## tetragonal sodium iron arsenide (NaFeAs) [P4/nmm, no. 129]
PET-OMAD-S (machine-learned potential) results
lowest zone-center optical phonon frequency (negative if imaginary): 132.1 cm⁻¹
orientation-averaged linear thermal expansion coefficient αL(300 K): 16.18 ppm/K
mode-averaged Grüneisen parameter at T = 300 K: 1.004
isobaric heat capacity at 300 K: 70.02 J/(mol K)
S at 298.15 K: 88.38 J/(mol K)

## full-Heusler LuPd2Sn
PET-OMAD-S (machine-learned potential) results
lowest zone-center optical phonon frequency (negative if imaginary): 74.90 cm⁻¹
orientation-averaged linear thermal expansion coefficient αL(300 K): 18.61 ppm/K
mode-averaged Grüneisen parameter at T = 300 K: 3.003
isobaric heat capacity at 300 K: 102.72 J/(mol K)
S at 298.15 K: 186.36 J/(mol K)

## D022 vanadium trialuminide (VAl3)
DFT-PBEsol results
lowest zone-center optical phonon frequency (negative if imaginary): 221.2 cm⁻¹
orientation-averaged linear thermal expansion coefficient αL(300 K): 10.05 ppm/K
linear thermal expansivity normal to the c-axis at 300 K: 9.683 ppm/K
linear thermal expansion coefficient parallel to the c axis at 300 K: 10.78 ppm/K
mode-averaged Grüneisen parameter at T = 300 K: 1.542
isobaric heat capacity at 300 K: 87.64 J/(mol K)

## half-Heusler LuNiSb [F-43m, no. 216]
DFT-PBEsol results
lowest zone-center optical phonon frequency (negative if imaginary): 161.4 cm⁻¹
orientation-averaged linear thermal expansion coefficient αL(300 K): 10.25 ppm/K
mode-averaged Grüneisen parameter at T = 300 K: 1.644
isobaric heat capacity at 300 K: 72.66 J/(mol K)
S at 298.15 K: 107.04 J/(mol K)

## L12 Ni3Ge
DFT-PBEsol results
lowest zone-center optical phonon frequency (negative if imaginary): 171.9 cm⁻¹
orientation-averaged linear thermal expansion coefficient αL(300 K): 11.73 ppm/K
mode-averaged Grüneisen parameter at T = 300 K: 2.156
isobaric heat capacity at 300 K: 95.76 J/(mol K)
S at 298.15 K: 115.80 J/(mol K)

## ilmenite-type MgSnO3 [R-3]
PET-OMAD-S (machine-learned potential) results
lowest zone-center optical phonon frequency (negative if imaginary): 148.8 cm⁻¹
orientation-averaged linear thermal expansion coefficient αL(300 K): 7.802 ppm/K
mode-averaged Grüneisen parameter at T = 300 K: 1.226
isobaric heat capacity at 300 K: 95.90 J/(mol K)
S at 298.15 K: 84.70 J/(mol K)

## tetragonal SrRh2P2 [I4/mmm, no. 139]
PET-OMAD-S (machine-learned potential) results
lowest zone-center optical phonon frequency (negative if imaginary): 93.44 cm⁻¹
orientation-averaged linear thermal expansion coefficient αL(300 K): 12.16 ppm/K
mode-averaged Grüneisen parameter at T = 300 K: 1.270
isobaric heat capacity at 300 K: 115.90 J/(mol K)
S at 298.15 K: 160.60 J/(mol K)

## antifluorite beryllium carbide (Be2C)
DFT-PBE results
lowest zone-center optical phonon frequency (negative if imaginary): 634.1 cm⁻¹
orientation-averaged linear thermal expansion coefficient αL(300 K): 6.805 ppm/K
mode-averaged Grüneisen parameter at T = 300 K: 1.301
isobaric heat capacity at 300 K: 39.03 J/(mol K)
S at 298.15 K: 19.509 J/(mol K)
measured: linear thermal expansion coefficient = 10.5 10⁻⁶/K (cubic), heat capacity = 43.35 J/(mol K) (300 K), standard entropy = 16.3 J/(mol K) (298 K)

## anatase TiO2 [I41/amd], at 7.5 GPa
PET-OMAD-S (machine-learned potential) results
lowest zone-center optical phonon frequency (negative if imaginary): 145.3 cm⁻¹
orientation-averaged linear thermal expansion coefficient αL(300 K): 4.347 ppm/K
mode-averaged Grüneisen parameter at T = 300 K: 0.828
isobaric heat capacity at 300 K: 55.02 J/(mol K)
S at 298.15 K: 50.58 J/(mol K)
measured: TiO2 (anatase, I41/amd) at ambient pressure: linear thermal expansion coefficient = 10.2 10⁻⁶/K (polycrystal), heat capacity = 56.7 J/(mol K) (298 K), standard entropy = 49.92 J/(mol K) (298 K); TiO2 (rutile, P42/mnm) at ambient pressure: Grüneisen parameter = 1.28

## tetragonal In2BP3 [I-4m2, no. 119]
PET-OMAD-S (machine-learned potential) results
lowest zone-center optical phonon frequency (negative if imaginary): 53.69 cm⁻¹
orientation-averaged linear thermal expansion coefficient αL(300 K): 4.879 ppm/K
mode-averaged Grüneisen parameter at T = 300 K: 0.702
isobaric heat capacity at 300 K: 128.04 J/(mol K)
S at 298.15 K: 157.62 J/(mol K)

## tetragonal In2GaP2As [I-4m2, no. 119]
PET-OMAD-S (machine-learned potential) results
lowest zone-center optical phonon frequency (negative if imaginary): 52.84 cm⁻¹
orientation-averaged linear thermal expansion coefficient αL(300 K): 5.054 ppm/K
mode-averaged Grüneisen parameter at T = 300 K: 0.629
isobaric heat capacity at 300 K: 137.70 J/(mol K)
S at 298.15 K: 198.60 J/(mol K)

## orthorhombic Ca2Pd2Mg [Immm, no. 71]
PET-OMAD-S (machine-learned potential) results
lowest zone-center optical phonon frequency (negative if imaginary): 91.18 cm⁻¹
orientation-averaged linear thermal expansion coefficient αL(300 K): 14.53 ppm/K
mode-averaged Grüneisen parameter at T = 300 K: 1.373
isobaric heat capacity at 300 K: 121.05 J/(mol K)
S at 298.15 K: 184.75 J/(mol K)

## InB3P4 [I-42m]
PET-OMAD-S (machine-learned potential) results
lowest zone-center optical phonon frequency (negative if imaginary): 157.3 cm⁻¹
orientation-averaged linear thermal expansion coefficient αL(300 K): 3.014 ppm/K
mode-averaged Grüneisen parameter at T = 300 K: 0.566
isobaric heat capacity at 300 K: 142.08 J/(mol K)
S at 298.15 K: 127.84 J/(mol K)

## wurtzite CdS [P63mc]
DFT-PBEsol results
lowest zone-center optical phonon frequency (negative if imaginary): 44.09 cm⁻¹
orientation-averaged linear thermal expansion coefficient αL(300 K): 3.573 ppm/K
mode-averaged Grüneisen parameter at T = 300 K: 0.425
isobaric heat capacity at 300 K: 46.34 J/(mol K)
S at 298.15 K: 72.84 J/(mol K)
measured: linear thermal expansion coefficient = 4 10⁻⁶/K (wurtzite), Grüneisen parameter = 0.49 (298 K), heat capacity = 47.6 J/(mol K) (300 K), standard entropy = 17 cal/(mol K) (298.16 K)

## Al4As3Sb [I-42m]
PET-OMAD-S (machine-learned potential) results
lowest zone-center optical phonon frequency (negative if imaginary): 80.87 cm⁻¹
orientation-averaged linear thermal expansion coefficient αL(300 K): 3.161 ppm/K
mode-averaged Grüneisen parameter at T = 300 K: 0.386
isobaric heat capacity at 300 K: 178.88 J/(mol K)
S at 298.15 K: 236.72 J/(mol K)

## hexagonal CuAl [P-6m2, no. 187]
DFT-PBEsol results
lowest zone-center optical phonon frequency (negative if imaginary): 179.8 cm⁻¹
orientation-averaged linear thermal expansion coefficient αL(300 K): 16.99 ppm/K
linear thermal expansivity normal to the c-axis at 300 K: 21.24 ppm/K
linear thermal expansion coefficient parallel to the c axis at 300 K: 8.503 ppm/K
mode-averaged Grüneisen parameter at T = 300 K: 2.133
isobaric heat capacity at 300 K: 47.48 J/(mol K)
measured: CuAl (body-centred orthorhombic): linear thermal expansion coefficient = 11.9 10⁻⁶/K; CuAl (C2/m): heat capacity = 48.2 J/(mol K) (298 K)

## xenotime-type lutetium phosphate (LuPO4)
PET-OMAD-S (machine-learned potential) results
lowest zone-center optical phonon frequency (negative if imaginary): 95.55 cm⁻¹
orientation-averaged linear thermal expansion coefficient αL(300 K): -1.224 ppm/K
linear thermal expansivity normal to the c-axis at 300 K: -0.440 ppm/K
linear thermal expansion coefficient parallel to the c axis at 300 K: -2.792 ppm/K
mode-averaged Grüneisen parameter at T = 300 K: -0.162
isobaric heat capacity at 300 K: 103.98 J/(mol K)
measured: linear thermal expansion coefficient = 6.44 10⁻⁶/K (zircon, 298 to 1273 K, average over axes, high-temperature XRD), linear thermal expansion coefficient = 6 10⁻⁶/K (in the basal plane, 298 to 1273 K, high-temperature powder XRD), linear thermal expansion coefficient = 7.25 10⁻⁶/K (zircon, along c, 298 to 1273 K, high-temperature XRD), heat capacity = 99.72 J/(mol K) (298.15 K, fit to adiabatic and drop calorimetry)

## NiAs-type vanadium phosphide (VP)
PET-OMAD-S (machine-learned potential) results
lowest zone-center optical phonon frequency (negative if imaginary): 262.8 cm⁻¹
orientation-averaged linear thermal expansion coefficient αL(300 K): 8.289 ppm/K
linear thermal expansivity normal to the c-axis at 300 K: 11.08 ppm/K
linear thermal expansion coefficient parallel to the c axis at 300 K: 2.697 ppm/K
mode-averaged Grüneisen parameter at T = 300 K: 1.483
isobaric heat capacity at 300 K: 42.22 J/(mol K)

## rhombohedral antimony (Sb) [R-3m, no. 166]
DFT-PBEsol results
lowest zone-center optical phonon frequency (negative if imaginary): 88.61 cm⁻¹
orientation-averaged linear thermal expansion coefficient αL(300 K): 10.57 ppm/K
mode-averaged Grüneisen parameter at T = 300 K: 0.984
isobaric heat capacity at 300 K: 24.79 J/(mol K)
S at 298.15 K: 46.12 J/(mol K)
measured: linear thermal expansion coefficient = 10.8 10⁻⁶/K (273 to 373 K, mean linear), Grüneisen parameter = 0.92 (from cV/beta extrapolated to 0 K), heat capacity = 25.3 J/(mol K) (293 K, listed as c_v), standard entropy = 45.7 J/(mol K) (rhombohedral, 298 K)

## trigonal ordered Mg0.5Zn0.5Te [P3m1, no. 156]
PET-OMAD-S (machine-learned potential) results
lowest zone-center optical phonon frequency (negative if imaginary): 36.76 cm⁻¹
orientation-averaged linear thermal expansion coefficient αL(300 K): 4.169 ppm/K
linear thermal expansivity normal to the c-axis at 300 K: 14.06 ppm/K
linear thermal expansion coefficient parallel to the c axis at 300 K: -15.61 ppm/K
mode-averaged Grüneisen parameter at T = 300 K: 0.396
isobaric heat capacity at 300 K: 47.56 J/(mol K)

## auricupride (AuCu3), pressure: 4 GPa
DFT-PBEsol results
lowest zone-center optical phonon frequency (negative if imaginary): 131.3 cm⁻¹
orientation-averaged linear thermal expansion coefficient αL(300 K): 12.01 ppm/K
mode-averaged Grüneisen parameter at T = 300 K: 2.213
isobaric heat capacity at 300 K: 97.64 J/(mol K)
S at 298.15 K: 137.56 J/(mol K)
measured: Cu0.75Au0.25 (Pm-3m) at ambient pressure: heat capacity = 24.5 J/(mol K) (298.15 K, isothermal calorimetry), standard entropy = 37.15 J/(mol K) (S(298.15 K) - S(0) from isothermal calorimetry); AuCu3 (AuCu3 I, ordered, Pm-3m) at ambient pressure: linear thermal expansion coefficient = 15.9 10⁻⁶/K (293 K)

## LaAgSb2 [P4/nmm], at 2 GPa
PET-OMAD-S (machine-learned potential) results
lowest zone-center optical phonon frequency (negative if imaginary): 49.40 cm⁻¹
orientation-averaged linear thermal expansion coefficient αL(300 K): 14.40 ppm/K
mode-averaged Grüneisen parameter at T = 300 K: 1.871
isobaric heat capacity at 300 K: 100.04 J/(mol K)
S at 298.15 K: 181.44 J/(mol K)
measured: LaAgSb2 (P4/nmm) at ambient pressure: linear thermal expansion coefficient = 15 10⁻⁶/K (single crystal, 300 K, capacitive dilatometry of Bud'ko et al.)

## Heusler HfPd2Al
DFT-PBEsol results
lowest zone-center optical phonon frequency (negative if imaginary): 81.50 cm⁻¹
orientation-averaged linear thermal expansion coefficient αL(300 K): 11.75 ppm/K
mode-averaged Grüneisen parameter at T = 300 K: 2.438
isobaric heat capacity at 300 K: 99.56 J/(mol K)
S at 298.15 K: 164.76 J/(mol K)
measured: linear thermal expansion coefficient = 14 10⁻⁶/K (cubic Heusler, 293 to 723 K, high-temperature powder x-ray diffraction)

## rhombohedral ordered Sc0.5In0.5N [R3m, no. 160]
PET-OMAD-S (machine-learned potential) results
lowest zone-center optical phonon frequency (negative if imaginary): 102.9 cm⁻¹
orientation-averaged linear thermal expansion coefficient αL(300 K): 3.980 ppm/K
mode-averaged Grüneisen parameter at T = 300 K: 0.758
isobaric heat capacity at 300 K: 38.46 J/(mol K)
S at 298.15 K: 39.50 J/(mol K)